Laboratory data

[experimental] SiH20C6N4 (P-1, Z = 2, 153 K, diffraction): volume of the unit cell = 547.1 Å³
[experimental] Y2Si3O3N4 (P-421m, 24 atoms per cell): volume of the unit cell = 283.4 Å³
[experimental] SmNi3Ge3 (I4/mmm, 28 atoms per cell, diffraction): volume of the unit cell = 415.6 Å³
[experimental] H5C3NO2 (Ibam, Z = 8, 293 K, diffraction): volume of the unit cell = 719.3 Å³
[experimental] CoGa2O4 (spinel, Fd-3m, 56 atoms per cell): volume of the unit cell = 573.2 Å³
[experimental] RhSi (FeSi type (B20), P213, Z = 4): volume of the unit cell = 102.2 Å³
[experimental] Ca3PI3 (I4132, Z = 8): volume of the unit cell = 1868 Å³
[experimental] P2PtO7 (P21/c, Z = 4, diffraction): volume of the unit cell = 484.5 Å³
[experimental] Rb2PbCl6 (Fm-3m, 36 atoms per cell, diffraction): volume of the unit cell = 1067 Å³
[experimental] K2SiF6 (Fm-3m, Z = 4): volume of the unit cell = 539.8 Å³
[experimental] Al5Co2 (P63/mmc, Z = 4): volume of the unit cell = 385.4 Å³
[experimental] TaPd2 (Immm, 6 atoms per cell, diffraction): volume of the unit cell = 92.16 Å³
[experimental] Gd2Ru2O7 (pyrochlore, Fd-3m, Z = 8): volume of the unit cell = 1071 Å³
[experimental] LaNiIn (P-62m, Z = 3): volume of the unit cell = 202.1 Å³
[experimental] NiH12SO10 (P41212, 96 atoms per cell, diffraction): volume of the unit cell = 841.9 Å³
[experimental] ZnAu2C4N4 (C2/c, 88 atoms per cell, 293 K, diffraction): volume of the unit cell = 1634 Å³
[experimental] Y2In (Pnma, Z = 4, powder, 200 K): volume of the unit cell = 338 Å³
[experimental] LaMg (Pm-3m, Z = 1, diffraction): volume of the unit cell = 62.33 Å³
[experimental] NbN (δ', hexagonal, P63/mmc, 4 atoms per cell): volume of the unit cell = 42.14 Å³
[experimental] AgF (Fm-3m, Z = 4, diffraction): volume of the unit cell = 119.1 Å³
[experimental] UIn3 (AuCu3 type, Pm-3m, Z = 1): volume of the unit cell = 97.72 Å³
[experimental] Mg3Sb2 (trigonal, CaAl2Si2-type, P-3m1, Z = 1, 299.45 K, synchrotron powder XRD): volume of the unit cell = 130.3 Å³
[experimental] C10H10N2O (P-1, Z = 2, 173 K, diffraction): volume of the unit cell = 428.3 Å³
[experimental] RuSi (FeSi type, P213, Z = 4): volume of the unit cell = 104 Å³